Calculated properties

Crystal  Space group  Case  Method  Remark  Result  observed
Sr<sub>2</sub>GdMoO<sub>6</sub>  P2<sub>1</sub>/c, No. 14  -  r2SCAN+U  -  Weiss constant θ -3.6 K  -
MgZn2-type ScRe<sub>2</sub>  -  -  r²SCAN  -  energy below which phonons contribute half of the electrical resistivity at 77 K 16 meV  -
LaPdAg2In4  R-3m  -  r²SCAN  -  average La Bader charge 1.42 e; average Pd Bader charge -0.71 e; average Ag Bader charge -0.48 e; average In Bader charge 0.06 e  -
Rb<sub>3</sub>KAu<sub>2</sub>Bi<sub>2</sub>  Pm, No. 6  -  r2SCAN+rVV10  -  density-of-states mass of conduction electrons 0.35 m₀; electron effective density of states (Nc) at 300 K 5.2e+18 cm⁻³; energy offset of the second conduction band from the first 0.14 eV; effective hole mass 2.0 m₀; hole DOS mass m<sub>dh</sub> 3.8 m₀; valence band effective density of states N<sub>v</sub> at 300 K 1.9e+20 cm⁻³  -
MgZr<sub>2</sub>Ga  P4/mmm, No. 123  -  r²SCAN  -  atomic volume 20.0 Å^3/atom  -
TaV<sub>2</sub>Al<sub>4</sub>  I4/mmm, No. 139  -  r²SCAN  -  slope of ln(magnetic moment) vs. ln(volume) 2.06; bulk modulus (K) 137 GPa  -
Fr3OsH7  Fmm2  -  r2SCAN shifted to the HSE06 gap  -  n (E ∥ a, λ = 589 nm) 1.99; index of refraction along b at a wavelength of 589 nm 2.03; c-axis refractive index at 589 nm 1.98  -
La2OCl3  C2/m  -  r2SCAN+rVV10  -  principal component of the electric field gradient at the oxygen site 1.10 ×10²¹ V/m²; electric field gradient asymmetry η at the oxygen nucleus 0.99; magnitude of C<sub>Q</sub>(O) 0.681 MHz; highest ν<sub>NQR</sub>(O) 0.181 MHz  -
ZnFeO(PO<sub>4</sub>)  Cc, No. 9  -  r2SCAN+U and HSE06  -  piezoelectric stress coefficient e<sub>33</sub> maximized over crystal orientation 2.62 C m⁻²; piezoelectric coefficient d<sub>33</sub> maximized over crystal orientation 18.0 pC/N; max. piezo charge constant d (shear mode) 18.4 pC/N; magnitude of d<sub>h</sub> 10.6 pC/N; piezoelectric voltage constant g<sub>33</sub> maximized over crystal orientation 70.1 mV m/N; maximum thickness-mode electromechanical coupling coefficient k_t² 14.6 %  -
SrBiO<sub>3</sub>  R3, No. 146  -  r²SCAN  -  refractive index for light polarized perpendicular to the c axis 2.226; n (E ∥ c) 1.955  -
MgZn<sub>3</sub>Se<sub>4</sub>  I-42m, No. 121  Se-site vacancy  r2SCAN with HSE06 band edges  -  number of unpaired spins in charge state +2 0.00; number of unpaired spins in charge state 0 0.00; number of unpaired spins in charge state -1 1  -
BaSrNi<sub>2</sub>O<sub>6</sub>  Fm-3m, No. 225  -  r²SCAN  doubtful: the cell and its end members may not have kept one structure  E<sub>mix</sub> (ref. SrNiO<sub>3</sub> and BaNiO<sub>3</sub>, both Pm-3m) 9.138 meV per atom  -
CuSnSbTe  R3m, No. 160  -  r²SCAN  -  formation energy from the elements -0.09 eV atom⁻¹  -
CsSeO<sub>2</sub>F  P2<sub>1</sub>/m, No. 11  -  r2SCAN+rVV10 shifted to the HSE06 gap  -  optical absorption edge at 1 μm⁻¹ (direct transitions only) 4.93 eV; calculated E<sub>onset</sub> − E<sub>g</sub> 0.02 eV; optical absorption edge at 10 μm⁻¹ (direct transitions only) 5.63 eV; direct-transition absorption coefficient α(589 nm) 0.00 per μm; theoretical maximum power conversion efficiency of a 0.5 μm thick solar cell from direct absorption 0.0 %  -
InGaB<sub>2</sub>N<sub>4</sub>  I-42m, No. 121  biaxially strained by +0.8% in the (110) plane  vdW-DF2  -  atomic volume 10.0 Å^3/atom  -
Y<sub>19</sub>Ir<sub>4</sub>In<sub>17</sub>  P4/m, No. 83  -  r²SCAN  -  formation energy from the elements -0.70 eV atom⁻¹  -
Hf<sub>4</sub>AlC<sub>2</sub>Se  P-6m2, No. 187  -  r²SCAN  -  C11 314 GPa; C12 70.6 GPa; C13 81.5 GPa; C33 294 GPa; C44 124 GPa  -
InGa<sub>7</sub>N<sub>8</sub>  Cm, No. 8  C atom occupying a N lattice site, Wyckoff 2a, (x, y, z) = (0.69, 0, 0.0), μ<sub>i</sub> fixed by the compound's decomposition products  r2SCAN with HSE06 band edges  further charges may be stable  charge-state 0 formation energy (E<sub>F</sub> at the VB maximum) 3.56 eV; charge-state -1 formation energy (E<sub>F</sub> at the VB maximum) 4.31 eV  -
Cs<sub>2</sub>Ce<sub>2</sub>VSe<sub>6</sub>  C2/m, No. 12  -  r2SCAN+rVV10 shifted to the HSE06 gap  -  calculated E<sub>onset</sub> − E<sub>g</sub> 0.12 eV; optical absorption edge at 10 μm⁻¹ (direct transitions only) 1.78 eV; direct-transition absorption coefficient α(589 nm) 18 per μm; theoretical maximum power conversion efficiency of a 0.5 μm thick solar cell from direct absorption 0.1 %  -
LiCo(SO<sub>4</sub>)F  P-1, No. 2  300 K  r2SCAN+U  -  median phonon mean free path for heat conduction 18 nm; median group velocity v<sub>g</sub> of the heat carriers 2.9 km s⁻¹; median τ<sub>ph</sub> (heat carriers) 5.9 ps  -
KBPO<sub>4</sub>F  Cc, No. 9  hole transport  r2SCAN+SOC  The holes are so heavy that they may hop rather than move in bands, which the calculation assumes  thermopower S with 1e+18 carriers/cm³ at 300 K 824 μV/K; thermopower S with 1e+19 carriers/cm³ at 300 K 626 μV/K; thermopower S with 1e+20 carriers/cm³ at 300 K 427 μV/K; thermopower S with 1e+21 carriers/cm³ at 300 K 227 μV/K  -
Li<sub>5</sub>TcO<sub>6</sub>  C2/m, No. 12  -  HSE06  -  calculated VBM–CBM gap 2.58 eV  -
ZrNi4Rh  F-43m  -  r²SCAN  -  N_4d(E<sub>F</sub>) of Zr in states/(eV·Zr atom) 0.47; N_3d(E<sub>F</sub>) of Ni in states/(eV·Ni atom) 0.83; N_4d(E<sub>F</sub>) of Rh in states/(eV·Rh atom) 0.95  -
monoclinic ZrO<sub>2</sub>  P2<sub>1</sub>/c, No. 14  Nb–Cl complex (Nb<sub>Zr</sub>–Cl<sub>O</sub>)  HSE06  the host may rearrange around Cl_O(+3)  binding energy E<sub>b</sub> for Cl<sub>O</sub>[3+] + Nb<sub>Zr</sub>[+] -> (Cl<sub>O</sub>-Nb<sub>Zr</sub>)[4+] (positive means attraction) -0.45 eV  -
SrAu5Ga  I-4m2  -  r²SCAN  -  unscreened Drude ħω_p 4.63 eV; lowest principal unscreened plasma frequency 4.49 eV; −ε<sub>1</sub>/ε<sub>2</sub> at 633 nm 0.37; total solar absorptance of an opaque surface 33 %; luminous transmittance of a 10 nm thick film 26 %; width of the hyperbolic frequency range 0.00 eV  -
C<sub>6</sub>H<sub>2</sub>Cl<sub>3</sub>I  P2<sub>1</sub>/c, No. 14  -  r2SCAN+rVV10  -  atomic volume 16.8 Å^3/atom  volume 17.20 Å³/atom (90 K, diffraction)
Sc5Ge3  P63/mcm  Hf substituting for Sc (8-fold site), 1 in 20  r²SCAN  -  mean density of states in a window of roughly ±0.4 eV centred on E<sub>F</sub> 0.599 states/eV per atom  -
ZnGa<sub>2</sub>Te<sub>3</sub>S  P1, No. 1  -  HSE06+SOC  -  intrinsic Seebeck coefficient along the direction of highest electrical conductivity at 900 K -349 μV/K; S (undoped, second-best conducting axis, 900 K) -404 μV/K; undoped Seebeck coefficient along the third-best conducting direction at 900 K -682 μV/K  -
KAgSn<sub>2</sub>Br<sub>6</sub>  P1, No. 1  -  r2SCAN+rVV10  -  electron effective mass at 5° from [11−1] 0.37 m₀; electron effective mass at 10° from [101] 1.2 m₀; electron effective mass at 18° from [1−1−1] 2.9 m₀  -
BaNpO<sub>2</sub>(PO<sub>4</sub>)·H<sub>2</sub>O  P2<sub>1</sub>/c, No. 14  -  r2SCAN+U  -  formation energy from the elements -2.66 eV atom⁻¹  -
Fe<sub>5</sub>Si<sub>3</sub>(11-22) surface  P6<sub>3</sub>/mcm, No. 193  -  r²SCAN  -  work function Φ 4.61 eV  -
IrRu<sub>3</sub>  P6<sub>3</sub>/mmc, No. 194  -  OFR2  -  atomic volume 13.6 Å^3/atom  -